- BaSi2O5 (space group Pnma): an estimate of Ce³⁺'s light (PBEsol ΔSCF and a learned potential's force constants, scaled to measurement) estimated energy of Ce³⁺'s 5d-4f emission 3.87 eV
- K2Lu(CO3)(PO4) (space group P2_1/m, monoclinic): an estimate of Ce³⁺'s light (r2SCAN+U ΔSCF and a learned potential's force constants, scaled to measurement) estimated energy of Ce³⁺'s 5d-4f emission 3.77 eV
- LaYO3 (space group R-3, rhombohedral), site: La1: an estimate of Ce³⁺'s light (PBEsol ΔSCF and a learned potential's force constants, scaled to measurement) estimated energy of Ce³⁺'s 5d-4f emission 1.66 eV
- Ba3HfO5 (space group I4/mcm, tetragonal): an estimate of Ce³⁺'s light (r2SCAN+U ΔSCF and a learned potential's force constants, scaled to measurement) (remark: in a strongly distorted host) estimated energy of Ce³⁺'s 5d-4f emission 2.14 eV
- KNa2GdBr6 (space group R3): an estimate of Ce³⁺'s light (r2SCAN+U ΔSCF and a learned potential's force constants, scaled to measurement) estimated energy of Ce³⁺'s 5d-4f emission 3.44 eV
- La3Sb5O12 (space group I-43m, cubic): an estimate of Ce³⁺'s light (PBEsol ΔSCF and a learned potential's force constants, scaled to measurement) estimated energy of Ce³⁺'s 5d-4f emission 2.67 eV